Computed values

When ZrSi2 (Cmcm) is measured, the volume is 16.71 Å³/atom (diffraction). zirconium disilicide (ZrSi2) [P6/mmm] was studied in MACE-MPA-0 (machine-learned potential), where its volume equals 16.9 Å³/atom.

CrH5Rb2 [P4/mmm] was studied in HSE06 (remark: not the ground state), where its largest spin moment on one atom equals 2.409 μB.

La4SnTe3 [P2/c] was studied in r2SCAN, where its density equals 6.29 g/cm³, its energy above competing phases equals 6 meV/atom, its cohesive energy equals 4.89 eV/atom and its states at Fermi level equals 0.49 per eV per atom.

BMnY [P4/nmm] was studied in r²SCAN+rVV10, where its elastic constant (C11) equals 163 GPa, its elastic constant (C12) equals 57.0 GPa, its elastic constant (C13) equals 41.3 GPa, its elastic constant (C33) equals 122 GPa, its elastic constant (C44) equals 45.8 GPa and its elastic constant (C66) equals 87.6 GPa.

Cu2F9MgTl3 [P4/mmm] was studied in r2SCAN, where its sizes of spin moments (with spin-orbit coupling, Cu) equals 0.77 μB and its net spin moment (with spin-orbit coupling) equals 1.99 μB per formula unit.

Within r2SCAN, AuPd5Sc6 [Cmmm] is found to have a permittivity at 633 nm (ε1) of -5.0 and a permittivity at 633 nm (ε2) of 5.3.

O11SrV6 [Cc] was studied in r²SCAN+U, where its rms displacement along one axis at 298 K (Sr) equals 0.093 Å, its rms displacement along one axis at 298 K (V) equals 0.062 Å and its rms displacement along one axis at 298 K (O) equals 0.075 Å.

Measurements on ZnO (P63mc) find a defect level below the conduction band of 53 meV (for H, donor, bond-centered hydrogen). Within r²SCAN with HSE06 band edges, the point defect H_O in zinc(II) oxide (ZnO) (remark: further charges may be stable) is found to have a transition level below conduction band (+1/0) of 0.03 eV.

Within r2SCAN, the neutral point defect V_Pt in MoNi4Pt [F-43m] (24-atom cell) is found to have a mean outward shift of the defect site's first shell of neighbours of -0.014 Å and a largest shift of a host atom of 0.028 Å.

B6CrHf2 [P6/mmm] was studied in r²SCAN + spin-orbit coupling, where its magnetic anisotropy constant equals -0.35 MJ/m³, its magnetic anisotropy energy equals -0.19 meV per magnetic atom and its spin magnetisation equals 0.31 T.

Cd2In9Na3 [Immm] was studied in r²SCAN+rVV10, where its volume equals 25.5 Å³/atom.

ordered Sr2Mg0.5Zn0.5 [P4/mmm] was studied in r2SCAN, where its mean Bader basin volume (Sr) equals 32.1 Å³, its mean Bader basin volume (Mg) equals 61.5 Å³ and its mean Bader basin volume (Zn) equals 51.9 Å³.